DFT results

compound, symmetry, system, method, remark, result, lab value
LiLa2AuO2S2, P-4m2, -, PBEsol, -, volume per atom 17 Å3/atom, -
CdAlSiN3, P2_1, -1.5% (100) biaxial strain, SevenNet-0 (machine-learned potential), -, frequency of the lowest Γ-point optical mode (negative values denote imaginary frequencies) 107.6 cm-1, -
2H-AlN, -, complex of an Al vacancy and a substitutional C impurity at the N site, HSE06, C_N–v_Al(+3) can rearrange into a lower defect; C_N–v_Al(+3) may not be converged; C_N–v_Al(+2) can rearrange into a lower defect; C_N–v_Al(+2) may not be converged; C_N–v_Al can rearrange into a lower defect, transition level ε(+3/+2) measured from the VBM 0.92 eV; transition level ε(+3/+2) measured down from the CBM 4.68 eV, -
Cs2RbGdF6, Fm-3m, -, r2SCAN shifted to the HSE06 gap, -, "E_onset (direct absorption, α = 10/μm) 9.30 eV; optical absorption coefficient for vertical transitions at a wavelength of 589 nm 0.00 per μm; ideal solar conversion efficiency of a 0.5 micron thick PV cell without phonon-assisted absorption 0.0 %", -
SrPdBN, P4/nmm, -, r2SCAN, -, palladium 4d occupation number per atom 9.2; E_F-referenced center of mass of the occupied Pd 4d partial DOS -3.70 eV; boron 2p occupation number per atom 2.0; E_F-referenced center of mass of the occupied B 2p partial DOS -5.09 eV; nitrogen 2p occupation number per atom 4.4; E_F-referenced center of mass of the occupied N 2p partial DOS -4.10 eV, -
film of SrTa2O6 (101) on LiI (111), -, -, r2SCAN+rVV10, -, work of separation W_sep 1.02 J m-2; shortest interatomic distance across the interface 1.85 Å; interfacial dipole shift -1.79 eV, -
SrAg3Au8, R3m, -, r2SCAN, -, ε_2 at 3 eV excluding the intraband (Drude) term 7.7; ε_2 at 5 eV excluding the intraband (Drude) term 4.2, -
MnFe, Imma, -, r2SCAN, -, B_0 115 GPa, -
stibnite Sb2S3, Pnma, -, r2SCAN, -, c-axis lattice parameter 11.403 Å, "a = 11.299, b = 3.831, c = 11.227 Å (diffraction, on the paper's own axes)"
InGa2P2As, I-4m2, "+3.6% biaxial strain in the (001) plane, other dimensions held", SCAN, -, theoretical min. direct gap 0.597 eV, -
SrZnSi, P63/mmc, holes, HSE06 + spin-orbit coupling, -, Seebeck coefficient at 600 K and a carrier concentration of 1e+18 cm⁻³ -5 μV K⁻¹; Seebeck coefficient at 600 K and a carrier concentration of 1e+19 cm⁻³ -4 μV K⁻¹; Seebeck coefficient at 600 K and a carrier concentration of 1e+20 cm⁻³ 7 μV K⁻¹; Seebeck coefficient at 600 K and a carrier concentration of 1e+21 cm⁻³ 31 μV K⁻¹, -
Sc8RhAu2, C2/m, -, r2SCAN, -, DOS at E_F 0.38 per eV per atom, -
Sr2ZrO4, Pbam, -, r2SCAN, -, Frohlich parameter (hole) 5.5; Fröhlich α for electrons 2.9, -
BaMgF4, Cmc2_1, electrons, r2SCAN + spin-orbit coupling, -, Seebeck coefficient at 600 K and a carrier concentration of 1e+18 cm⁻³ -504 μV K⁻¹; Seebeck coefficient at 600 K and a carrier concentration of 1e+19 cm⁻³ -309 μV K⁻¹; Seebeck coefficient at 600 K and a carrier concentration of 1e+20 cm⁻³ -132 μV K⁻¹, -
K2UCl8, C2/m, -, HSE06, -, theoretical energy band gap 1.5 eV, -
B2 ScPt, Pm-3m, -, PBEsol, -, theoretical energy band gap 0.0 eV, "band gap = 0 eV (CsCl type, a metal, no gap)"